Simulation summary

Task: estimate the GGA-PBEsol result for VH4O2Cl2 in C2/m (remark: not the ground state).
Answer: max. atomic spin moment ms 2.604 μ_B

Task: estimate the GGA-PBEsol result for CsVS2O8 in P-3.
Answer: max. atomic spin moment ms 1.619 μ_B

Q: What does B3PW91 give for BaMn2F6 in P-31m (spins parallel)?
A: The max. atomic spin moment ms is 4.630 μ_B.

Task: estimate the DFT-LDA result for Rb2MnI4 in I4/mmm (-2.25% biaxial strain in the (001) plane, other dimensions held).
Answer: max. atomic spin moment ms 4.609 μ_B

Task: estimate the LAK result for neutral antisite potassium on the indium sublattice in K2NaInAs2 in C2/c (24-atom cell).
Answer: max. atomic spin moment ms 0.216 μ_B

Q: What does BEEF-vdW give for the (010) surface of KMnF4 in P21/c (3.8 Å film)?
A: The max. atomic spin moment ms is 3.627 μ_B.

Q: What does HSEsol give for CmCd3O4 in Pm-3m?
A: The max. atomic spin moment ms is 6.473 μ_B and the mixing energy relative to CmO and CdO in the Fm-3m structure is -77.48 meV per atom.

Q: What does PBEsol+SOC give for CsRb2MnO4 in I-42m?
A: The max. atomic spin moment ms is 1.572 μ_B and the largest orbital moment magnitude on any atom is 0.033 μ_B.

Q: What does HSE06 hybrid DFT give for La4Ni3PdO10 in P-1?
A: The max. atomic spin moment ms is 1.711 μ_B.

Task: estimate the PBEsol+SOC result for EuPd in Cmcm.
Answer: max. atomic spin moment ms 6.467 μ_B and largest orbital moment magnitude on any atom 0.524 μ_B

Q: What does DFT-LDA give for CrPt3 in P63/mmc (spins up-down-up-down)?
A: The max. atomic spin moment ms is 2.204 μ_B.
Measurements on CrPt3 (Pm-3m) find an ordered moment of 2.88 μB (for Cr, polarized neutron diffraction).

Task: estimate the r²SCAN+rVV10 result for NiPbF6 in R-3.
Answer: max. atomic spin moment ms 1.745 μ_B